Simulation summary

- Ba2AcSbO6 [R-3, rhombohedral]: r2SCAN+rVV10 average volume per atom 16.6 Å³ per atom
- LiBa2CuN2 [P42/mnm, tetragonal]: DFT-r2SCAN density ρ 5.16 g/cm³, formation energy with respect to competing phases 29 meV/atom, cohesive energy per atom 3.67 eV/atom, electronic DOS g(EF) 0.11 per eV per atom
- BaCuH3 [Pm-3m, cubic]: r2SCAN+rVV10 density ρ 5.75 g/cm³, formation energy with respect to competing phases 57 meV/atom, cohesive energy per atom 3.05 eV/atom, electronic DOS g(EF) 0.06 per eV per atom
- BaBe3O4 [P6322, hexagonal]: DFT-r2SCAN modulus of rigidity 81 GPa, elastic modulus (E) 205 GPa
- TlBiSe2 [C2/m, monoclinic]: PET-OMAD-S (machine-learned potential) average volume per atom 28.6 Å³ per atom
- tetrarooseveltite (BiAsO4), biaxially strained by +1% in the (001) plane: AM05 calculated band gap Eg 2.54 eV
- BiPd6Te3 [C2/m, monoclinic]: DFT-r2SCAN density ρ 10.15 g/cm³, cohesive energy per atom 3.70 eV/atom, electronic DOS g(EF) 0.51 per eV per atom
- Tl4Nb2O7 [P-3m1]: DFT-r2SCAN density ρ 6.96 g/cm³, formation energy with respect to competing phases 29 meV/atom, cohesive energy per atom 5.08 eV/atom
- MgHfZr [P4/nmm, tetragonal]: r2SCAN, quasi-harmonic to first order direction-averaged linear expansion coefficient αL(300 K) computed with the r2SCAN functional 10.6 ppm/°C, mean linear CTE (300–1000 K, r2SCAN) 11.4 ppm/°C, r2SCAN-calculated mean Grüneisen constant at room temperature 1.23, r2SCAN thermal pressure coefficient at room temperature 2.20 MPa/K
- SnP2S6 [R3]: HSE06+D3 calculated band gap Eg 2.30 eV [measured: band gap = 2.3 eV (layered rhombohedral R3, single crystal, UV-Vis-NIR transmission)]
- body-centered cubic V: DFT-r2SCAN (remark: doubtful) bulk resistivity at room temperature 33.1 micro-ohm cm [measured: resistivity = 19.9 μΩ cm (293 K)]
- MnHfTaO6 [P42nm, tetragonal]: DFT-PBE net spin moment 0.00 Bohr magnetons per atom